Calculations on BaSrAl4O8 (space group Imm2) with DFT-r2SCAN yield an rms vibrational amplitude of Ba in the a direction at 298 K of 0.089 Å, a Ba rms displacement from equilibrium along b, ⟨u_b²⟩^(1/2), at 298 K of 0.088 Å, a u_rms,∥c(Ba, 298 K) of 0.119 Å, an rms vibrational amplitude of Sr in the a direction at 298 K of 0.082 Å, a Sr rms displacement from equilibrium along b, ⟨u_b²⟩^(1/2), at 298 K of 0.080 Å and a u_rms,∥c(Sr, 298 K) of 0.083 Å.
With r²SCAN+rVV10, we obtain for Ba2TiS4 (space group Pnma) (for T = 300 K) an a-axis κph within one 100 nm crystallite of 0.54 W/(m K), a b-axis κph within one 100 nm crystallite of 0.54 W/(m K) and a lattice thermal conductivity along the c axis within a single 100 nm grain of 0.40 W/(m K).
With MACE-MPA-0 (machine-learned potential), we obtain for MgSnF6 (space group Fm-3m) an atomic volume of 16.1 A^3/atom.
Calculations on Cu4ZnAl (space group C2/m) (biaxial ε∥ = +1.5%, (100) plane) with DFT-PBEsol yield a longest Zn bond length in the first coordination shell of 2.706 Å and an ε⊥ (normal to the (100) plane) of -1.294 %.
Calculations on a neutral V_{Ga} center (site 3 of 3) in Ga3Al5P5As3 (space group Cm) (relative to the pure elements, supercell of 32 atoms) with DFT-PBEsol (remark: doubtful) yield an E_form of 3.58 eV.
Calculations on HfNbMoZn (space group P4mm) with DFT-r2SCAN yield an absolute value of eQV_zz/h at the niobium nucleus of 30.6 MHz, a highest Nb NQR frequency of 5.10 MHz, a Vzz at the Mo nucleus of 4.81 ×10²¹ V/m², a quadrupole asymmetry parameter for molybdenum of 0.00, an absolute value of eQV_zz/h at the molybdenum nucleus of 2.56 MHz and a highest Mo NQR frequency of 0.768 MHz.
Calculations on Li2Ba2SbBi (space group P-6m2) (under +4.5% shear between [0001] and [11-20]) with DFT-PBEsol (remark: doubtful) yield an electron effective mass m* of 0.32 m₀.
With r²SCAN with the gap of HSE06, with independent particles, we obtain for CaV2O5 (space group Pmmn) a film k at 193 nm of 0.08 and a film RI at 193 nm of 2.52.
Calculations on Cu2HgGeSeS3 (space group Cm) with the study of doping limits (r²SCAN, against HSE06's band edges) yield an upper limit of the Fermi level under n-type doping, measured down from the CBM of 0.137 eV and a Fermi-level limit for hole doping, measured upward from the top of the valence band of 0.18 eV.
Calculations on CdSiSb2 (space group I-42d) with r²SCAN and r²SCAN+rVV10 yield a low-frequency dielectric constant of 16.0.
Calculations on TiRh2Ir (space group P4/mmm) with DFT-r2SCAN yield an interband part of Im ε(ω) at a photon energy of 0.5 eV of 38, an interband part of Im ε(ω) at a photon energy of 0.75 eV of 36, an interband part of Im ε(ω) at a photon energy of 1 eV of 42, an interband part of Im ε(ω) at a photon energy of 1.25 eV of 45, an interband part of Im ε(ω) at a photon energy of 1.5 eV of 33 and an interband part of Im ε(ω) at a photon energy of 2 eV of 44.
With r²SCAN+rVV10, we obtain for BiNpCl2F6 (space group Pmmn) an average Bader charge of Bi of 1.99 e, an average Bader charge of Np of 3.05 e, an average Bader charge of Cl of -0.55 e and an average Bader charge of F of -0.66 e.
Calculations on Ba2ZnSbSe5 (space group Cmc2_1) with r²SCAN+rVV10 yield an absolute value of eQV_zz/h at the antimony nucleus of 105 MHz and a highest Sb NQR frequency of 30.7 MHz.
Calculations on Se vacancy in CaCdSn2Se4 (space group P2/m) (site 2m at 0.26 0 0.76) with DFT-HSE06 yield a (2+/+) defect level above the top of the valence band of 0.27 eV, a (2+/+) defect level below the bottom of the conduction band of 0.00 eV, a (+/0) defect level above the top of the valence band of 0.27 eV and a (+/0) defect level below the bottom of the conduction band of 0.00 eV.
With r²SCAN+rVV10, we obtain for C12H16N6O6 (space group P2_1/c) an energy separation ΔE to the next valence band of 0.00 eV.
With r²SCAN+rVV10 shifted to the HSE06 gap, we obtain for C12H15N3O7S (space group P2_1) a long-wavelength refractive index of 1.78, an electronic contribution to the dielectric constant of 3.18, an optical constant n at 589 nm of 1.84, a birefringence in the long-wavelength limit of 0.342, a birefringence at 589 nm of 0.386 and an Abbe value of 17.
With DFT-r2SCAN, we obtain for GaAlS3 (space group P31c) a sliding barrier ΔE_slide of 0.07 meV Å⁻² and an interlayer sliding barrier (at the harder gap if there are two) of 0.07 meV Å⁻².
Calculations on KCuS(101) surface (space group Pnma) with DFT-r2SCAN yield a specific surface energy of 0.27 J/m^2.
Calculations on ScCr4C4 (space group I4/m) with mTASK yield an electronic density of states near the Fermi level (within about 0.2 eV) of 0.673 states/eV per atom.
Calculations on FeTi3Sn2(PO4)6 (space group P1) with DFT-HSE06 yield a calculated electronic band gap of 1.65 eV.
Calculations on LaRuZn (space group P2_1/c) with DFT-r2SCAN yield a Vzz at the La nucleus of -5.51 ×10²¹ V/m², a quadrupole asymmetry parameter for lanthanum of 0.82, an absolute value of eQV_zz/h at the lanthanum nucleus of 27.5 MHz, a highest La NQR frequency of 5.46 MHz, a Vzz at the Ru nucleus of 9.36 ×10²¹ V/m² and a quadrupole asymmetry parameter for ruthenium of 0.63.
Calculations on MgPd2CuH (space group P4/mmm) with DFT-r2SCAN yield a free-carrier plasma energy without interband screening of 3.82 eV, a minimum principal-axis bare plasma energy ħω_p,min of 3.63 eV, a LSPR quality factor −ε′/ε″ (λ = 633 nm) of 0.23, a solar absorptance of an opaque sample of 38 %, a daylight transmission at 10 nm thickness of 21 % and a spectral extent of optical hyperbolicity of 0.00 eV.
In experiments on unstrained MgMoO4 (C2/m), the volume is 13.23 Å³/atom (293 K, diffraction). Calculations on β-MgMoO4 (space group C2/m) (uniaxially strained by +3% along [100]) with DFT-PBEsol yield an atomic volume of 13.5 A^3/atom.
With TM, we obtain for PtAg3 (space group Pm-3m) (remark: doubtful) an electronic density of states near the Fermi level (within about 0.4 eV) of 0.292 states/eV per atom.
With DFT-r2SCAN, we obtain for Ho4PtCu3 (space group Im-3m) a shear modulus of elasticity of 40 GPa and an E-modulus of 106 GPa.
Calculations on a V_{Zn} center in Cd2ZnSe3 (space group Imm2) (under the most favorable growth conditions for the defect) with r²SCAN+rVV10 with HSE06 band edges yield an E_f(q = +4, EF = E_VBM) of 2.69 eV, an E_f(q = +2, EF = E_VBM) of 1.80 eV, an E_f(q = 0, EF = E_VBM) of 2.35 eV, an E_f(q = -1, EF = E_VBM) of 2.38 eV and an E_f(q = -2, EF = E_VBM) of 3.25 eV.
With r²SCAN+rVV10, we obtain for monoclinic V2O5(001) on top of orthorhombic MoO3(100) a work of separation per unit area of 0.16 J/m^2, a minimum atom–atom distance between film and substrate of 2.57 Å and a dipole-induced potential shift at the interface of -0.04 eV.
As measured, YB2 (P6/mmm) has a volume of 12.12 Å³/atom (diffraction). With HISS, we obtain for AlB2-type YB2 (space group P6/mmm) an atomic volume of 12.0 A^3/atom.
With MS2, we obtain for Ba2Ag2Pd2Sb3 (space group I-4m2) an electronic density of states near the Fermi level (within about 0.2 eV) of 0.213 states/eV per atom.
Calculations on TaAgAu (space group P4/nmm) with DFT-r2SCAN yield a per-atom electron population of the occupied Ta(5d) states of 4.0, a normalized first moment of the occupied Ta 5d projected density of states about EF of -2.26 eV, a per-atom electron population of the occupied Ag(4d) states of 9.9, a normalized first moment of the occupied Ag 4d projected density of states about EF of -4.65 eV, a per-atom electron population of the occupied Au(5d) states of 9.6 and a normalized first moment of the occupied Au 5d projected density of states about EF of -5.10 eV.
Calculations on a neutral V_{Br} center in UNBr (space group P4/nmm) (Br-rich) with r²SCAN+rVV10 yield a formation energy before relaxation of 3.58 eV.
Calculations on LiMgYAg (space group F-43m) (1:1 superlattice) with PET-OMAD-S (machine-learned potential) yield a Hill-averaged shear modulus GH of 5.39 GPa, a Young's modulus (Voigt–Reuss–Hill average) of 15.52 GPa, a C11 of 45.27 GPa, a C12 of 42.19 GPa, a C44 of 11.59 GPa and a highest Gamma-point phonon wavenumber of the calculated cell of 294.3 cm-1.